{"formula": "KBe3VF9", "sg": "P-6c2", "xc": "r2SCAN+U", "E_above_hull [meV atom⁻¹]": 0.0, "mass per unit volume [g/cm^3]": 2.59}
{"formula": "Ba₂CuMg", "sg": "R3m", "xc": "PBEsol", "formation energy per atom [eV atom⁻¹]": 0.03}
{"formula": "chalcopyrite zinc silicon diarsenide", "expt.": "thermal conductivity 0.14 W/(cm K) (300 K), thermal conductivity 14 W/(m K) (300 K)", "xc": "r2SCAN", "wavenumber of the lowest-lying optical phonon at the Brillouin zone centre (negative if imaginary) [cm⁻¹]": 81.22, "average lattice thermal conductivity at 300 K [W/m-K]": 21.70, "lattice thermal conductivity perpendicular to the c axis at 300 K [W/m-K]": 21.91, "κ_L along the c axis at 300 K [W/m-K]": 21.27, "average lattice thermal conductivity of the isotopically pure crystal at 300 K [W/m-K]": 22.58}
{"formula": "ClCuSe₂", "sg": "P2₁/c", "case": "nanosheet, layer count 1", "xc": "r2SCAN+D3(BJ)-ATM", "cleavage energy [J m⁻²]": 0.27}
{"formula": "Ge₃La₂Rh", "sg": "Fmmm", "xc": "r2SCAN", "Ge 4s orbital occupancy per atom": 1.3, "centre of gravity of the occupied Ge 4s states with respect to the Fermi energy [eV]": -8.83, "Ge 4p orbital occupancy per atom": 2.8, "centre of gravity of the occupied Ge 4p states with respect to the Fermi energy [eV]": -2.89}
{"formula": "As₂PtRb₂", "sg": "Cmcm", "xc": "r2SCAN + SOC", "remark": "The undoped crystal's own electrons and holes change the coefficient by 10 μV/K or more up to 10¹⁹ per cm³ at 600 K and up to 10²⁰ at 900 K, and the second set's often at heavier doping and lower temperature too. Those values, of which some even have their sign reversed, hang on the gap, and on giving electrons and holes the same relaxation time. r2SCAN usually makes a gap too narrow", "Seebeck coefficient at zero doping and 600 K with 1/τ(E) ∝ DOS(E) [μV K⁻¹]": 99, "Seebeck coefficient at zero doping and 900 K with 1/τ(E) ∝ DOS(E) [μV K⁻¹]": 107}
{"formula": "Si₃Ta₄V", "sg": "I4/mcm", "xc": "r2SCAN", "mean Bader atomic volume of tantalum [Å^3]": 14.9, "mean Bader atomic volume of vanadium [Å^3]": 10.8, "mean Bader atomic volume of silicon [Å^3]": 16.8}
{"formula": "InS₃Sc", "sg": "Cmc2₁", "case": "substitutional Mg on the In site (MgIn)", "xc": "r2SCAN+rVV10 with HSE06 band edges", "spectral width of the emission at T = 300 K (e⁻ capture, initial q = 0) [eV]": 0.40}
{"formula": "AgWCl6", "sg": "P-1", "xc": "r2SCAN+U+rVV10", "average Bader charge of Ag [e]": 0.69, "average Bader charge of W [e]": 2.35, "average Bader charge of Cl [e]": -0.51}
{"formula": "Gd₂O₁₁Ti₄", "sg": "C2/c", "case": "at 300 kelvin", "xc": "r2SCAN", "frequency ω at which the normalized cumulative κ_L of 100 nm grains reaches 50% [cm⁻¹]": 62, "frequency ω at which the normalized cumulative κ_L of 100 nm grains reaches 90% [cm⁻¹]": 281}
{"formula": "La4Bi2O9", "sg": "P1", "case": "at 300 K", "xc": "r2SCAN", "frequency ω at which the normalized cumulative κ_L of 100 nm grains reaches 50% [cm⁻¹]": 35, "frequency ω at which the normalized cumulative κ_L of 100 nm grains reaches 90% [cm⁻¹]": 219}
{"formula": "AcCuOS", "sg": "P4/nmm", "xc": "r2SCAN", "average volume per atom [A^3/atom]": 18.2}
{"formula": "As₂LaNi₂", "sg": "P3̄m1", "case": "with the lattice vectors of SrNi₂As₂", "xc": "HSE06", "D(E) averaged from about 0.2 eV below to about 0.2 eV above E_F [states/eV per atom]": 0.468}
{"formula": "Al₃Ga₂Sc₂", "sg": "C2/m", "xc": "r2SCAN", "reflectance at a wavelength of 450 nm [%]": 54, "reflectance at a wavelength of 550 nm [%]": 55, "reflectance at a wavelength of 633 nm [%]": 54, "reflectance at a wavelength of 650 nm [%]": 55}
{"formula": "Hf₄InTi", "sg": "C2/m", "xc": "r2SCAN", "In quadrupolar coupling constant C_Q (absolute value) [MHz]": 53.7, "highest ν_NQR(In) [MHz]": 8.41}
{"formula": "non-crystalline Zr₁₈.₁₈Al₁₈.₁₈O₆₃.₆₄", "case": "Ag at an interstitial site (Agᵢ)", "xc": "HSE06", "remark": "this method failed its lab check; a learned potential made the glass", "σ of ε(+2/+1) − E_VBM over sites [eV]": 0.12, "σ of ε(+1/0) − E_VBM over sites [eV]": 0.29, "σ of ε(0/-1) − E_VBM over sites [eV]": 0.55, "σ of ε(+1/-1) − E_VBM over sites [eV]": 0.28}